With r2SCAN+rVV10, we obtain for PbFCl-type dysprosium oxide chloride (remark: 4f moments left out) a total magnetic moment per atom of 0.00 μ_B/atom. In experiments on it, the saturation moment per atom is 3.067 μB (tetragonal PbFCl-type, single crystal, in a saturating field, along a, 2 K, magnetometry).